At the r2SCAN level, Ca5PtGe2 (I4/mcm, No. 140) shows an absorption of a small sphere in water (400 to 700 nm) of 19 μm²/μm³ and an absorption of a small sphere in water (700 to 1350 nm) of 8.1 μm²/μm³.
According to r2SCAN, alpha-ThNi2P2 has a unscreened plasma energy of free electrons of 2.69 eV, a least unscreened plasma energy over polarisations of 2.31 eV, a lowest plasmon of 17.45 eV, a sunlight absorbed by an opaque piece of 49 %, a daylight through a 10 nm film of 31 % and a width of hyperbolic range of 0.00 eV.
According to r2SCAN, the (111) surface of Gd2CuO4 (Cmce) (ending in half a plane of O over 2 Gd) has a surface energy of 1.19 J/m2.
At the r2SCAN shifted to the HSE06 gap level, RbSb(SO4)2 (R32, No. 155) shows a refractive index at long wavelengths of 1.75, an electronic permittivity of 3.06, a refractive index at 589 nm of 1.78, a birefringence at long wavelengths of 0.029, a birefringence at 589 nm of 0.026 and a Abbe number of 30.
According to HSE06, Na(N2H4)2(BH4) (Cc) has a calculated least direct gap of 6.80 eV and a calculated band gap with spin-orbit coupling of 6.78 eV.
At the r2SCAN level, V2NbGa2 (P4/mbm, No. 127) (-0.8% strain applied along the [110] axis) shows a density of states within about 0.2 eV of the Fermi level of 0.469 states/eV per atom, an energy relative to the unstrained cell of 0.727 meV/atom and a uniaxial stress, positive in tension of -1.996 GPa.
According to MACE-MPA-0 (machine-learned potential), Mn2B (I4/mcm) (-1% biaxial strain in the (100) plane) has a lowest optical phonon at the zone centre (negative if imaginary) of 163.9 cm⁻¹.
Experiment gives NiTa2O6 (P42/mnm) a volume of 11.33 Å³/atom (diffraction). According to r2SCAN+U, NiTa2O6 (Pbcn, No. 60) has a volume of 11.2 Å³/atom.
According to MACE-MPA-0 (machine-learned potential), Hf3TaCu4 (P4/mmm, No. 123) has a volume of 16.3 Å³/atom.
According to r2SCAN+rVV10, BaLu2Te4 (Pnma, No. 62) has a hole mass (along a) of 0.22 m_e, a hole mass (along c) of 0.89 m_e and a hole mass (along b) of 1.5 m_e.
At the HSE06 level, Li3PaV2Te6 (C2/m, No. 12) shows a calculated least direct gap of 2.00 eV and a calculated band gap with spin-orbit coupling of 1.76 eV.
At the r2SCAN+SOC level, Co3Ga (Immm, No. 71) shows a magnetic anisotropy constant of 0.69 MJ/m³, a magnetic anisotropy energy of 0.066 meV per magnetic atom, a magnetic hardness parameter of 0.71, a bound on the energy product of 336 kJ/m³ and a spin magnetisation of 1.30 T.
At the r2SCAN level, ScNiRuIn (Pmmm, No. 47) shows a mean Bader charge (Sc) of 1.52 e, a mean Bader charge (Ni) of -0.66 e, a mean Bader charge (Ru) of -1.05 e and a mean Bader charge (In) of 0.18 e.
At the r2SCAN level, ScMgCu4Sn2 (P4/mmm) shows a nearest neighbours (Cu–Sn) of 2.72 Å, a nearest neighbours (Mg–Cu) of 2.72 Å and a nearest neighbours (Sc–Cu) of 2.79 Å.
As measured, BaTiO3 (Pm-3m) has a band gap of 3.41 eV (thermal gap from high-temperature equilibrium conductivity (above 600 C), conductivity minimum vs PO2). According to GW (G₀W₀@r2SCAN), cubic BaTiO3 has a calculated band gap of 3.30 eV.
Experimentally, V2N (P-31m) has a formation enthalpy of -264.5 kJ/mol (298 K). According to PBEsol, β-V2N (P-31m) has a formation energy of -1.12 eV/atom.